Simulation summary

formula; symmetry; system; expt.; functional; result
C12H12Cl2N2O3; P-1; -; -; r2SCAN; r2SCAN gap without the coupling 2.37 eV
cubic O3Sc2; -; H interstitial adjacent to a H interstitial (H(i)–H(i)); -; HSE06; "metastable transition level above valence band (-1/-2) 2.31 eV; metastable transition level below conduction band (-1/-2) 3.38 eV"
FrMnP; P4/nmm; -; -; r²SCAN+rVV10; "field gradient Vzz (Fr) 6.15 ×10²¹ V/m²; field gradient's asymmetry (Fr) 0.00; field gradient Vzz (Mn) 3.20 ×10²¹ V/m²; field gradient's asymmetry (Mn) 0.00; quadrupole coupling size (Mn) 25.5 MHz; highest NQR line (Mn) 7.66 MHz"
Cd5(BO3)3Cl; Cm; -; -; r2SCAN; "mean Bader basin volume (Cd) 14.5 Å³; mean Bader basin volume (B) 1.6 Å³; mean Bader basin volume (O) 14.0 Å³; mean Bader basin volume (Cl) 23.3 Å³"
CaMg2Bi2; P-3m1; at 2 GPa; "CaMg2Bi2 (P-3m1) at ambient pressure: thermal conductivity 2.91 W/(m K) (polycrystal, 295 K, less the electrons' part, measured total less Wiedemann-Franz electronic part); CaMg2Bi2 (P-3m1) at ambient pressure: thermal conductivity 2.9 W/(m K) (polycrystal, 302 K, less the electrons' part)"; PBEsol; "lowest optical phonon at the zone centre (negative if imaginary) 59.85 cm⁻¹; mean lattice thermal conductivity at 300 K 5.323 W/(m K); lattice thermal conductivity across the c axis at 300 K 5.008 W/(m K); lattice thermal conductivity along the c axis at 300 K 5.953 W/(m K); mean lattice thermal conductivity at 300 K with a single isotope of each element 5.346 W/(m K)"
Ca4Co3In16; P4/mmm; -; -; r2SCAN; "electrons per atom (filled shells, Co 3d) 8.0; band centre from the Fermi level (filled shells, Co 3d) -1.33 eV; electrons per atom (filled shells, In 5s) 1.2; band centre from the Fermi level (filled shells, In 5s) -5.40 eV; electrons per atom (filled shells, In 5p) 2.2; band centre from the Fermi level (filled shells, In 5p) -2.90 eV"
Al12Mg16S; R3m; -; -; r2SCAN; resistivity times mean free path along worst axis 30.5 ×10⁻¹⁶ Ω m²
PSb2Y3; Fmmm; -; -; CHGNet 0.3.0 (machine-learned potential); bulk modulus 51 GPa